compound	symmetry	system	functional	remark	result	measured
Cs2KLaCl6	Fm-3m	-	DFT-r2SCAN	-	density ρ 2.88 g/cm^3; decomposition energy (negative if stable) 35 meV atom⁻¹; cohesive energy (E_coh) 3.87 eV/atom	-
monoclinic Ba2 Cu1 O4 Pd1	P2_1/m	-	DFT-r2SCAN	-	V/N 16.9 Å^3/atom	-
rhombohedral Ca1 In2 S4	R-3m	-	DFT-HSE06	-	calculated lowest direct bandgap 1.56 eV	Ca1 In2 S4 (Fd-3m): optical gap 2.03 eV (powder, direct, hydrothermal microspheres, UV-Vis DRS Tauc plot)
monoclinic Ag1 Cu1 Mn1 O4	P2/m	-	r²SCAN+U	-	V/N 13.0 Å^3/atom	-
cubic BaF2	Fm-3m	under an applied pressure of 8 GPa	DFT-PBEsol	-	V/N 17.4 Å^3/atom	BaF2 (Fm-3m) at ambient pressure: volume 19.86 Å³/atom (diffraction)
hexagonal Al1 C2 Sc1 Ta2	P6_3/mmc	-	DFT-PBEsol	-	density ρ 9.34 g/cm^3; electronic DOS g(EF) 0.25 per eV per atom	-
monoclinic F7 K1 Ti2	P2/m	-	r²SCAN+U	-	transport spin polarization for the optimal current direction 0.0 %; maximal altermagnetic spin-splitting energy 0.00 eV; average altermagnetic (AM) splitting of opposite-spin bands 0.000 eV	-
4H-SiC grown at T = 2200 °C with anion share 1 and doped with Al to 10^20.1 cm^-3	-	-	HSE06 defect energies in mass action	in holes, at the solubility limit	log10 of the doping limit per cubic centimeter 19.38	-
orthorhombic Be3 Co2 Ni1	Cmcm	element: Ni	r²SCAN, harmonic	-	RMS displacement of Ni along one axis at 298 K (r2SCAN) 0.058 Å	-
orthorhombic Ba1 Hg1 Se2	Amm2	-	r²SCAN+rVV10	-	density ρ 6.63 g/cm^3; decomposition energy (negative if stable) -12 meV atom⁻¹; cohesive energy (E_coh) 3.45 eV/atom	-
trigonal Cd2 Sb2 Sr1	P-3m1	-	DFT-PBEsol	-	second-order elastic constant C44 11.65 GPa; Poisson's ratio (Hill) 0.314; vL (polycrystal) 3.284 km s⁻¹; polycrystalline transverse sound velocity 1.710 km s⁻¹; Debye temperature ΘD from the average sound velocity 184.0 K	-
zinc-blende GaSb	F-43m	-	DFT-PBEsol	-	V/N 28.6 Å^3/atom	-
α-SnS	Pnma	-	DFT-r2SCAN	-	density ρ 4.70 g/cm^3; cohesive energy (E_coh) 3.52 eV/atom	density 5.197 g/cm³ (herzenbergite, calculated from cell, X-ray), cohesive energy 682 kJ/mol (heats of formation)
monoclinic C2 N4 S2	C2/m	-	DFT-r2SCAN	-	formation enthalpy 0.38 eV/atom	-
monoclinic Al1 N6 Sc5	C2/m	uniaxial [100] strain of -1%	MACE-MPA-0 (machine-learned potential)	-	V/N 11.0 Å^3/atom	-
Sr3OI3Br	P-1	temperature: 300	Boltzmann equation in r²SCAN+rVV10	-	isotropically averaged lattice contribution to the thermal conductivity at room temperature (vdW-corrected r2SCAN) 0.52 W/(m·K); lattice thermal conductivity along the least conductive direction at room temperature (BTE, r2SCAN) 0.41 W/(m·K); κL,max/κL,min at room temperature (r2SCAN, BTE) 1.49; mean relative spectral width of the phonon modes at room temperature from Boltzmann transport theory at the r²SCAN level 4.6 %; wave-like tunneling fraction of the lattice thermal conductivity at room temperature from the Boltzmann transport equation with r2SCAN 30 %	-
tetragonal In6 Lu1 P7 S28	I-4	-	r²SCAN+rVV10, for one domain at 0 K	-	abs(d33) 0.0 pC/N	-
hexagonal As4 Br1 K1 O6	P6/mmm	-	rev-vdW-DF2	-	V/N 18.1 Å^3/atom	volume 17.91 Å³/atom (diffraction)
bcc Rb	-	+0.8% biaxial strain parallel to (001)	DFT-PBEsol	-	basal-plane ρλ 24.86 10⁻¹⁶ Ω m²; product of resistivity and electron mean free path along the c direction 25.05 10⁻¹⁶ Ω m²	-
trigonal Li2 N2 Zr1	P-3m1	-1.6% biaxial strain parallel to (0001)	DFT (LDA)	-	hole eff. mass (directional harmonic avg.) 0.511 m_0; strain energy Es 7.237 meV atom⁻¹; half-trace of the in-plane stress tensor (compression negative) -7.169 GPa	-
cubic F6 Na1 Sb1	Fm-3m	under an applied pressure of 10 GPa	DFT-r2SCAN	doubtful	relative volume change -16.62 %	-
tetragonal I2 P1 Rb5	P4/mmm	-	optB88-vdW	-	calculated energy band gap 0.38 eV	-
tetragonal Li4 O4 S2	P-42m	-	DFT (LDA)	-	density ρ 2.13 g/cm^3	-
cubic CdSe	F-43m	-	DFT-PBEsol	-	G_VRH 15.30 GPa; polycrystalline Young's modulus (Hill) 41.81 GPa; total energy per atom referenced to the wurtzite (B4) structure -0.77 meV atom⁻¹; Poisson's ratio (Hill) 0.366; vL (polycrystal) 3.592 km s⁻¹	CdSe (F-43m): Young's modulus 53 GPa (film, on GaSb (211)B substrate, nanoindentation); CdSe (P63mc): shear modulus 15.3 GPa, Poisson's ratio 0.37, longitudinal speed of sound 3.86 km/s (single crystal, 300 K, piezoelectrically active mode)
CsKMn2P2	P4/nmm	-	DFT-r2SCAN	-	density ρ 3.78 g/cm^3; decomposition energy (negative if stable) -1 meV atom⁻¹; cohesive energy (E_coh) 3.14 eV/atom	-
rock-salt SnSb	-	-	r²SCAN+rVV10	-	formation enthalpy -0.01 eV/atom	-
tetragonal As1 Lu1 O4	I4_1/amd	-	DFT-r2SCAN	-	high-frequency dielectric constant 3.42; wavenumber of the lowest optical phonon at the Γ point 98 cm⁻¹; highest zone-centre phonon wavenumber with the longitudinal-optical (LO) correction 937 cm⁻¹	-
Y6Bi2Se5S7	Pm	-	DFT-HSE06	-	calculated lowest direct bandgap 2.41 eV	-
C	Fd-3m	at 12 GPa	DFT-PBEsol	-	G_VRH 549.8 GPa; polycrystalline Young's modulus (Hill) 1203 GPa; second-order elastic constant C11 1129 GPa; second-order elastic constant C12 176.4 GPa; second-order elastic constant C44 605.2 GPa	C (diamond, Fd-3m) at ambient pressure: shear modulus 535 GPa (isotropic average), Young's modulus 1140 GPa, C11 1076 GPa (single crystal, 293 K, ultrasonic), C12 125 GPa (300 K), C44 574 GPa (single crystal, 300 K, inelastic X-ray scattering)
Hf2TaC2N	P-3m1	-	DFT-PBEsol	-	DOS within ~0.2 eV of EF 0.247 states/eV per atom; G_VRH 204.5 GPa; polycrystalline Young's modulus (Hill) 497.6 GPa; second-order elastic constant C11 552.8 GPa; second-order elastic constant C12 143.3 GPa; second-order elastic constant C13 181.0 GPa	-
cubic Fe1 Ru1	Pm-3m	-	DFT-r2SCAN	-	maximum local magnetic moment 3.16 Bohr magnetons; net magnetization 0.00 T; magnitude of the spin polarisation of the Fermi-level density of states 0.0 %	-
trigonal Al1 Mo2 Na1 O8	P-3m1	-	DFT-HSE06	-	calculated lowest direct bandgap 5.43 eV	Al1 Mo2 Na1 O8 (monoclinic, C2/c): optical gap 4.5 eV (ceramic, diffuse reflectance)